Calculated properties

Within PBEsol+DMFT at 600 K with J = 0.32 eV, paramagnetic, Ca2VO4 [Cmce] (j: 0.32, double counting: following, kelvin: 600) is found to have a PM-state E_gap (DMFT) of 0.0 eV, a DFT+DMFT mass enhancement factor of 2.2, an electronic specific heat coefficient γ per formula unit from dynamical mean-field theory of 30.8 mJ/(mol K²), a DMFT long-time local moment along one axis in the paramagnetic state, maximum over sites of 0.6 Bohr magnetons and a largest instantaneous local magnetic moment along one axis from DMFT of 1.50 Bohr magnetons.

Within r²SCAN, AgCrTiSe4 [Ima2] is found to have a net spin moment of 0.00 Bohr magnetons per atom.

The (111) surface of L12 ScAl3 (film thickness 14.1 Å) was studied in r²SCAN, where its theoretical E_gap equals 0.00 eV.

IrPSe [Pbca] was studied in HSE06+D3, where its formation energy per atom equals -0.87 eV/atom.

Within PET-OMAD-S+D3(BJ) (machine-learned potential), ZB GaAs (-4.5% (001) biaxial strain) is found to have a mean atomic volume of 21.0 Å³ per atom. When unstrained GaAs (F-43m) is measured, the volume is 22.59 Å³/atom (diffraction).

Within r2SCAN+U+rVV10, Ca4FeO5 [R-3m] (remark: the magnetic order is undecided) is found to have a largest atomic magnetic moment of 3.56 Bohr magnetons, a saturation magnetization of 0.36 T and an energetic preference for ferromagnetism over the lowest-lying alternative ordering of 0.0 meV per magnetic atom.

Within LDA, Bi in −1.5% strained Ge(001) in the presence of Sb (Δμ = −0.5 eV) is found to have a specific surface energy of 0.903 J m-2, a Δμ at which the surface clears of -0.665 eV, a distance to the nearest phase boundary of 0.16 eV and a ΔE_seg of -1.91 eV.

Within r²SCAN, rocksalt CsF [Fm-3m] (external pressure of 6 GPa) is found to have a mean atomic volume of 23.3 Å³ per atom. As measured, CsF (Fm-3m) at ambient pressure has a volume of 27.11 Å³/atom (diffraction).

Na2Pd3Ge5 [Ibam] was studied in a learned potential, quasi-harmonic to first order, on a structure that the potential relaxed and DFT didn't, where its average linear thermal expansion coefficient at 300 K (machine-learning potential) equals 14.8 ×10⁻⁶ K⁻¹, its average Grüneisen parameter at 300 K from a machine-learning potential equals 1.67, its thermal pressure coefficient at 300 K from a machine-learning potential equals 3.64 MPa/K, its lattice thermal expansion coefficient (1/a)(da/dT) at 300 K with an ML potential equals 13.7 ×10⁻⁶ K⁻¹, its linear thermal expansivity parallel to b at T = 300 K (machine-learned force field) equals 3.1 ×10⁻⁶ K⁻¹ and its αc (300 K, MLIP) equals 27.7 ×10⁻⁶ K⁻¹.

Within GGA-PBEsol, neutral interstitial F in ordered Ge0.5Si0.5O2 [Cmmm] (24 atoms/cell) is found to have a largest atomic shift in the host crystal of 0.795 Å.

Within r2SCAN+U fit to orders, rhombohedral La2CoMnO6 (transition: Curie) is found to have a paramagnetic Curie temperature θp by total-energy mapping of magnetic orders of 354 K, a width of the magnon spectrum from mapping the energies of magnetic orders onto a spin model of 135 meV and a spin-wave stiffness D from energy mapping of 123 meV Å².

Within GGA-PBE, Ba3WN4 [P-421c] (spin polarisation off) is found to have a volumetric mass density of 6.63 g cm⁻³ and a cohesive energy of 5.19 eV/atom.